Computed values

PET-OMAD-S (machine-learned potential) gives ZrTe2 (P21/m) a wavenumber of the lowest-lying optical phonon at the Brillouin zone centre (negative if imaginary) of 58.30 1/cm, an isotropically averaged linear thermal expansion coefficient (TEC) at room temperature of 11.84 ppm/K, a mean Gruneisen parameter ⟨γ⟩ (300 K) of 1.358, a molar heat capacity at constant pressure and 300 K of 73.47 J/(mol K) and an entropy (298.15 K) of 122.67 J/(mol K). When ZrTe2 (P-3m1) is measured, the heat capacity is 74.1 J/(mol K) (298.15 K, low-temperature calorimetry) and the standard entropy is 124.2 J/(mol K) (298.15 K, low-temperature calorimetry).
DFT (PBEsol) gives tetragonal ordered CuIn0.5Ga0.5Se2 (I-4) a wavenumber of the lowest-lying optical phonon at the Brillouin zone centre (negative if imaginary) of 56.90 1/cm, an isotropically averaged linear thermal expansion coefficient (TEC) at room temperature of 7.533 ppm/K, a mean Gruneisen parameter ⟨γ⟩ (300 K) of 0.868, a molar heat capacity at constant pressure and 300 K of 95.56 J/(mol K) and an entropy (298.15 K) of 151.08 J/(mol K).
DFT (PBEsol) gives cubic Ca3NF3 (Pm-3m) a wavenumber of the lowest-lying optical phonon at the Brillouin zone centre (negative if imaginary) of 139.0 1/cm, an average high-frequency dielectric constant of 3.439, an isotropically averaged linear thermal expansion coefficient (TEC) at room temperature of 13.05 ppm/K, a mean Gruneisen parameter ⟨γ⟩ (300 K) of 1.346, a molar heat capacity at constant pressure and 300 K of 155.47 J/(mol K) and an entropy (298.15 K) of 170.80 J/(mol K).
DFT (PBEsol) predicts that cubic Rh2CuGe (Fm-3m) has a wavenumber of the lowest-lying optical phonon at the Brillouin zone centre (negative if imaginary) of 175.8 1/cm, an isotropically averaged linear thermal expansion coefficient (TEC) at room temperature of 10.39 ppm/K, a mean Gruneisen parameter ⟨γ⟩ (300 K) of 2.365, a molar heat capacity at constant pressure and 300 K of 97.04 J/(mol K) and an entropy (298.15 K) of 129.88 J/(mol K).
DFT (PBEsol) gives cubic Cu6In2N (Fm-3m) a wavenumber of the lowest-lying optical phonon at the Brillouin zone centre (negative if imaginary) of 55.17 1/cm, an isotropically averaged linear thermal expansion coefficient (TEC) at room temperature of 17.18 ppm/K, a mean Gruneisen parameter ⟨γ⟩ (300 K) of 2.247, a molar heat capacity at constant pressure and 300 K of 222.48 J/(mol K) and an entropy (298.15 K) of 347.22 J/(mol K).
DFT (PBEsol) predicts that scheelite ScVO4 has a wavenumber of the lowest-lying optical phonon at the Brillouin zone centre (negative if imaginary) of 170.9 1/cm, an isotropically averaged linear thermal expansion coefficient (TEC) at room temperature of 6.708 ppm/K, a mean Gruneisen parameter ⟨γ⟩ (300 K) of 1.157, a molar heat capacity at constant pressure and 300 K of 111.00 J/(mol K) and an entropy (298.15 K) of 102.96 J/(mol K). As measured, ScVO4 (zircon, I41/amd) has a linear thermal expansion coefficient of 4.05 10⁻⁶/K (along a, 293 to 1473 K, high-temperature XRD).
PET-OMAD-S (machine-learned potential) gives orthorhombic B4PAs2Sb (Pmm2) a wavenumber of the lowest-lying optical phonon at the Brillouin zone centre (negative if imaginary) of 123.1 1/cm, an isotropically averaged linear thermal expansion coefficient (TEC) at room temperature of 3.371 ppm/K, a mean Gruneisen parameter ⟨γ⟩ (300 K) of 0.659, a molar heat capacity at constant pressure and 300 K of 137.92 J/(mol K) and an entropy (298.15 K) of 130.64 J/(mol K).
PET-OMAD-S (machine-learned potential) gives cubic Sr2RuH6 (Fm-3m) a wavenumber of the lowest-lying optical phonon at the Brillouin zone centre (negative if imaginary) of 130.0 1/cm, an isotropically averaged linear thermal expansion coefficient (TEC) at room temperature of 17.11 ppm/K, a mean Gruneisen parameter ⟨γ⟩ (300 K) of 1.381, a molar heat capacity at constant pressure and 300 K of 117.09 J/(mol K) and an entropy (298.15 K) of 133.56 J/(mol K).
PET-OMAD-S (machine-learned potential) predicts that Ti4N (Pm-3m) has a wavenumber of the lowest-lying optical phonon at the Brillouin zone centre (negative if imaginary) of 201.0 1/cm, an isotropically averaged linear thermal expansion coefficient (TEC) at room temperature of 4.258 ppm/K, a mean Gruneisen parameter ⟨γ⟩ (300 K) of 0.779, a molar heat capacity at constant pressure and 300 K of 105.35 J/(mol K) and an entropy (298.15 K) of 118.60 J/(mol K).
DFT (PBEsol) predicts that SiC (Pnnm) has a wavenumber of the lowest-lying optical phonon at the Brillouin zone centre (negative if imaginary) of 190.8 1/cm, an isotropically averaged linear thermal expansion coefficient (TEC) at room temperature of 2.258 ppm/K, a mean Gruneisen parameter ⟨γ⟩ (300 K) of 0.631, a molar heat capacity at constant pressure and 300 K of 28.90 J/(mol K) and an entropy (298.15 K) of 19.230 J/(mol K). As measured, SiC (hexagonal, P63mc) has a linear thermal expansion coefficient of 4.3 10⁻⁶/K. As measured, SiC (phase not stated) has a Grüneisen parameter of 0.76 (300 K) and a heat capacity of 26.86 J/(mol K) (298 K). As measured, SiC (α hexagonal, P63mc) has a standard entropy of 3.9 cal/(mol K) (298 K).
r2SCAN meta-GGA predicts that rhombohedral ordered AlAs0.5Sb0.5 (R3m) has a wavenumber of the lowest-lying optical phonon at the Brillouin zone centre (negative if imaginary) of 64.68 1/cm, an isotropically averaged linear thermal expansion coefficient (TEC) at room temperature of 4.987 ppm/K, a linear thermal expansion coefficient perpendicular to the c axis at room temperature of 5.273 ppm/K, a linear thermal expansion coefficient parallel to the c axis at room temperature of 4.417 ppm/K, a mean Gruneisen parameter ⟨γ⟩ (300 K) of 0.670 and a molar heat capacity at constant pressure and 300 K of 44.94 J/(mol K).
PET-OMAD-S (machine-learned potential) predicts that HfAuCuIn (F-43m) has a wavenumber of the lowest-lying optical phonon at the Brillouin zone centre (negative if imaginary) of 100.2 1/cm, an isotropically averaged linear thermal expansion coefficient (TEC) at room temperature of 13.96 ppm/K, a mean Gruneisen parameter ⟨γ⟩ (300 K) of 2.399, a molar heat capacity at constant pressure and 300 K of 100.36 J/(mol K) and an entropy (298.15 K) of 181.36 J/(mol K).
r2SCAN meta-GGA predicts that orthorhombic BaCaSi (Pnma) has a wavenumber of the lowest-lying optical phonon at the Brillouin zone centre (negative if imaginary) of 50.75 1/cm, an isotropically averaged linear thermal expansion coefficient (TEC) at room temperature of 14.48 ppm/K, a mean Gruneisen parameter ⟨γ⟩ (300 K) of 1.210, a molar heat capacity at constant pressure and 300 K of 72.84 J/(mol K) and an entropy (298.15 K) of 117.24 J/(mol K).
DFT-LDA gives Ca2AsI (R-3m) a wavenumber of the lowest-lying optical phonon at the Brillouin zone centre (negative if imaginary) of 69.56 1/cm, an isotropically averaged linear thermal expansion coefficient (TEC) at room temperature of 18.19 ppm/K, a linear thermal expansion coefficient perpendicular to the c axis at room temperature of 15.70 ppm/K, a linear thermal expansion coefficient parallel to the c axis at room temperature of 23.17 ppm/K, a mean Gruneisen parameter ⟨γ⟩ (300 K) of 1.481 and a molar heat capacity at constant pressure and 300 K of 97.88 J/(mol K).
PET-OMAD-S (machine-learned potential) predicts that orthorhombic ordered Mg0.8Cd0.2S0.2Se0.8 (Imm2) has a wavenumber of the lowest-lying optical phonon at the Brillouin zone centre (negative if imaginary) of 38.94 1/cm, an isotropically averaged linear thermal expansion coefficient (TEC) at room temperature of 5.142 ppm/K, a mean Gruneisen parameter ⟨γ⟩ (300 K) of 0.496, a molar heat capacity at constant pressure and 300 K of 46.28 J/(mol K) and an entropy (298.15 K) of 70.50 J/(mol K).
PET-OMAD-S (machine-learned potential) gives monoclinic ordered In0.5Al0.5S (Cc) a wavenumber of the lowest-lying optical phonon at the Brillouin zone centre (negative if imaginary) of 45.67 1/cm, an isotropically averaged linear thermal expansion coefficient (TEC) at room temperature of 17.66 ppm/K, a mean Gruneisen parameter ⟨γ⟩ (300 K) of 1.084, a molar heat capacity at constant pressure and 300 K of 45.46 J/(mol K) and an entropy (298.15 K) of 69.78 J/(mol K).
DFT (PBEsol) gives tetragonal Ti2W (I4/mmm) a wavenumber of the lowest-lying optical phonon at the Brillouin zone centre (negative if imaginary) of 173.5 1/cm, an isotropically averaged linear thermal expansion coefficient (TEC) at room temperature of 6.388 ppm/K, a mean Gruneisen parameter ⟨γ⟩ (300 K) of 1.125, a molar heat capacity at constant pressure and 300 K of 74.67 J/(mol K) and an entropy (298.15 K) of 106.02 J/(mol K).
DFT (PBEsol) predicts that cubic Ta3Mo5 (Im-3m) has a wavenumber of the lowest-lying optical phonon at the Brillouin zone centre (negative if imaginary) of 141.2 1/cm, an isotropically averaged linear thermal expansion coefficient (TEC) at room temperature of 5.055 ppm/K, a mean Gruneisen parameter ⟨γ⟩ (300 K) of 1.590, a molar heat capacity at constant pressure and 300 K of 191.04 J/(mol K) and an entropy (298.15 K) of 245.36 J/(mol K).
DFT (PBEsol) predicts that trigonal ordered Hg0.5Mg0.5S (P3m1) has a wavenumber of the lowest-lying optical phonon at the Brillouin zone centre (negative if imaginary) of 44.96 1/cm, an isotropically averaged linear thermal expansion coefficient (TEC) at room temperature of 2.486 ppm/K, a linear thermal expansion coefficient perpendicular to the c axis at room temperature of 3.094 ppm/K, a linear thermal expansion coefficient parallel to the c axis at room temperature of 1.269 ppm/K, a mean Gruneisen parameter ⟨γ⟩ (300 K) of 0.277 and a molar heat capacity at constant pressure and 300 K of 45.56 J/(mol K).
DFT (PBEsol) gives trigonal CSi3 (P-3m1) a wavenumber of the lowest-lying optical phonon at the Brillouin zone centre (negative if imaginary) of 90.80 1/cm, an isotropically averaged linear thermal expansion coefficient (TEC) at room temperature of -2.387 ppm/K, a mean Gruneisen parameter ⟨γ⟩ (300 K) of -0.344, a molar heat capacity at constant pressure and 300 K of 73.72 J/(mol K) and an entropy (298.15 K) of 75.04 J/(mol K).
PET-OMAD-S (machine-learned potential) predicts that VAsP (C2/m) has a wavenumber of the lowest-lying optical phonon at the Brillouin zone centre (negative if imaginary) of 158.6 1/cm, an isotropically averaged linear thermal expansion coefficient (TEC) at room temperature of 7.011 ppm/K, a mean Gruneisen parameter ⟨γ⟩ (300 K) of 1.157, a molar heat capacity at constant pressure and 300 K of 66.18 J/(mol K) and an entropy (298.15 K) of 69.75 J/(mol K).
r2SCAN meta-GGA gives In5P4As (I-4m2) a wavenumber of the lowest-lying optical phonon at the Brillouin zone centre (negative if imaginary) of 50.24 1/cm, an isotropically averaged linear thermal expansion coefficient (TEC) at room temperature of 4.272 ppm/K, a mean Gruneisen parameter ⟨γ⟩ (300 K) of 0.589, a molar heat capacity at constant pressure and 300 K of 228.7 J/(mol K) and an entropy (298.15 K) of 336.9 J/(mol K).
r2SCAN meta-GGA gives cubic RhNiP (F-43m) a wavenumber of the lowest-lying optical phonon at the Brillouin zone centre (negative if imaginary) of 237.8 1/cm, an isotropically averaged linear thermal expansion coefficient (TEC) at room temperature of 9.037 ppm/K, a mean Gruneisen parameter ⟨γ⟩ (300 K) of 2.060, a molar heat capacity at constant pressure and 300 K of 68.85 J/(mol K) and an entropy (298.15 K) of 79.23 J/(mol K).
DFT (PBEsol) gives orthorhombic ScSi (Pnma) a wavenumber of the lowest-lying optical phonon at the Brillouin zone centre (negative if imaginary) of 147.9 1/cm, an isotropically averaged linear thermal expansion coefficient (TEC) at room temperature of 8.940 ppm/K, a mean Gruneisen parameter ⟨γ⟩ (300 K) of 1.395, a molar heat capacity at constant pressure and 300 K of 44.84 J/(mol K) and an entropy (298.15 K) of 45.98 J/(mol K). As measured, ScSi (Cmcm) has a linear thermal expansion coefficient of 9.4 10⁻⁶/K (293 to 853 K).